Computed values

formula & space group & case & theory & remark & result & measured \\
\hline
Sn$_2$Te$_2$Se & #166 & 2D sheet, 2-layer & v2-sregTM & doubtful: the k-mesh, or the interpolation on it, may be too coarse & density of states within about 0.2 eV of the Fermi energy 0.457 states/eV per atom & - \\
Mg$_3$PtAg$_2$ & #123 & - & DFT-r2SCAN & - & 450 nm reflectance 74 %; 550 nm reflectance 70 %; 633 nm reflectance 77 %; 650 nm reflectance 79 % & - \\
Sn$_2$S$_3$Se & #12 & 2D sheet, 2-layer & TASK & - & surface electron affinity (EA) 4.85 eV & - \\
monoclinic SiAs & C2/m & at 300 K & r2SCAN+rVV10 & - & a-axis κ$_{ph}$ within one 100 nm crystallite 2.6 W/m·K; lattice thermal conductivity along the b axis within a single 100 nm grain 23 W/m·K; lattice contribution to the thermal conductivity along c within one grain of size 100 nm 3.9 W/m·K & - \\
HfMo$_{15}$C$_8$ & #1 & - & DFT-r2SCAN & - & elastic shear modulus 152 GPa; Young modulus 390 GPa & - \\
ScZr2Pt9 & P4/mmm & - & DFT-r2SCAN & - & C$_{11}$ 337 GPa; C$_{12}$ 181 GPa; C$_{13}$ 183 GPa; C$_{33}$ 335 GPa; C$_{44}$ 131 GPa; C$_{66}$ 131 GPa & - \\
LaSc$_3$Te$_6$ & #11 & - & r2SCAN+rVV10 & - & slope of E$_g$ versus pressure -27.1 meV/GPa; calculated bandgap volume deformation potential α$_V$ 1.46 eV; calculated dE_g^dir/d ln V 1.29 eV; K 53.9 GPa & - \\
Sb$_{54}$Se$_{46}$ glass (at.%) & - & - & r2SCAN with HSE06's shift & a learned potential made the glass; this method failed a lab check: Tauc gap, between like materials & calculated Tauc gap 0.622 eV & - \\
Lu$_2$Pd$_2$In & #127 & - & DFT-r2SCAN & - & average Bader volume of Lu 14.9 Å3; average Bader volume of Pd 23.9 Å3; average Bader volume of In 26.2 Å3 & - \\
strontium orthogermanate & #139 & - & DFT-r2SCAN & - & volume 13.0 Å³ per atom & - \\
Sc$_3$In$_3$GaN$_7$ & #160 & biaxial ε$_∥$ = -0.5%, (0001) plane & DFT-HSE06 & - & calculated band-gap energy 1.68 eV & - \\
HgVSbCl6 & P312 & - & r2SCAN+U+rVV10 & - & mean atomic spin moment of vanadium including its induced spin density 2 μ_B & - \\
Sr3CaCu & P21/m & - & DFT-r2SCAN & - & Sr 4d contribution to N(E$_F$) in states per eV per Sr atom 0.66; Ca 3d contribution to N(E$_F$) in states per eV per Ca atom 0.59; Cu 3d contribution to N(E$_F$) in states per eV per Cu atom 0.045 & - \\
BeSiAs$_2$ & #33 & - & DFT-HSE06 & - & calculated minimum direct band gap 1.76 eV & - \\
HfZrTi$_2$Si$_8$ & #6 & biaxial ε$_∥$ = -0.8%, (100) plane & DFT-r2SCAN & - & volume 15.2 Å³ per atom & - \\
K$_2$Sr$_2$PuO$_6$ & #12 & - & DFT-r2SCAN & - & magnitude of the Pu spin magnetic moment with spin-orbit coupling 1.87 μ_B; net spin magnetic moment including spin–orbit interaction 1.87 μB per formula unit & - \\
BaZn$_2$O$_3$ & #71 & - & r2SCAN+rVV10 & - & elastic shear modulus 58 GPa; Young modulus 152 GPa & - \\
tetragonal AgLaOS(001) on rhombohedral copper gallium oxide (01-12) & - & - & r2SCAN+rVV10 with HSE06 band edges & - & barrier height for holes going from AgLaOS to CuGaO$_2$ 0.788 eV; barrier height for electrons going from CuGaO$_2$ to AgLaOS 0.741 eV & - \\
Ba$_2$CuO$_2$Br & #166 & negative charge carriers (e⁻) & r2SCAN + SOC & - & thermoelectric power (TEP) at 900 K with doping of 1e+18 per cubic centimetre -739 μV/K; thermoelectric power (TEP) at 900 K with doping of 1e+19 per cubic centimetre -541 μV/K; thermoelectric power (TEP) at 900 K with doping of 1e+20 per cubic centimetre -343 μV/K; thermoelectric power (TEP) at 900 K with doping of 1e+21 per cubic centimetre -152 μV/K & - \\
Pm-3m BaSnO3(110) on I-42d CuBSe2(110) & - & - & r2SCAN+rVV10 with HSE06 band edges & - & barrier height for holes going from BaSnO$_3$ to CuBSe$_2$ -2.50 eV; barrier height for electrons going from CuBSe$_2$ to BaSnO$_3$ -2.26 eV & - \\
Sr$_{13}$Mg$_2$ & #2 & - & DFT-r2SCAN & - & V$_{zz}$(Mg) 0.42 ×10²¹ V/m²; Mg quadrupolar asymmetry parameter η$_Q$ 0.18; magnitude of e²qQ/h at the Mg site 2.01 MHz; frequency of the uppermost Mg NQR line 0.598 MHz & - \\
Hg(ClO$_3$)(OH) & #57 & - & r2SCAN+rVV10 & - & electron DOS effective mass 1.8 mₑ; N$_C$ (300 K) 5.9e+19 per cm³; energy separation to the next conduction band 0.15 eV; m$_h$ 3.5 mₑ; density-of-states mass m$_d$* for holes 8.7 mₑ; hole effective density of states (Nv) at room temperature 6.5e+20 per cm³ & - \\
V$_2$IrC & #160 & - & r2SCAN-L & - & formation energy from the elements -0.59 eV per atom & - \\
Ag$_3$Zn$_7$ & #12 & - & DFT-r2SCAN & - & elastic shear modulus 28.1 GPa; Young modulus 77.2 GPa; Poisson's ratio ν 0.37; mass per unit volume 8.69 g cm⁻³; K 101 GPa; A^U 3.4 & - \\
KOsOCl$_4$ & #12 & +0.8% [010] uniaxial strain & rev-vdW-DF2 & - & volume 22.1 Å³ per atom & - \\
Sc$_3$InO & #63 & - & DFT-r2SCAN & - & per-atom electron population of the occupied O(2p) states 4.9; DOS-weighted average of E − E$_F$ over occupied O 2p states -6.35 eV & - \\
MgHgS2 & P-4m2 & at 2 GPa & DFT-PBEsol & - & lowest zone-center optical phonon frequency (negative if imaginary) 46.68 1/cm; κ$_l$,avg (300 K) 2.236 W/m·K; phonon thermal conductivity perpendicular to the c-axis at room temperature 2.722 W/m·K; lattice thermal conductivity κ$_L$ along c at room temperature 1.263 W/m·K; average κ$_L$ at room temperature (isotopically pure) 2.255 W/m·K & - \\
TiSb(PO$_4$)$_3$ & #161 & - & DFT-r2SCAN & - & VB1–VB2 splitting 0.10 eV & - \\
MnWO4 & P2/c & - & r2SCAN+U & - & specific heat c$_v$ at 298 K 0.370 J/(g K) & - \\
Ba$_4$CaBi$_2$O$_2$ & #123 & - & HISS+SOC & - & calculated band-gap energy 0.16 eV & - \\
NaAlSe$_2$ & #9 & - & DFT-r2SCAN & - & volume 24.8 Å³ per atom & NaAlSe2 (C2/c): volume = 24.88 Å³/atom (diffraction) \\
K$_2$BeSiS$_4$ & #70 & - & DFT-r2SCAN & - & formation energy from the elements -1.28 eV per atom & - \\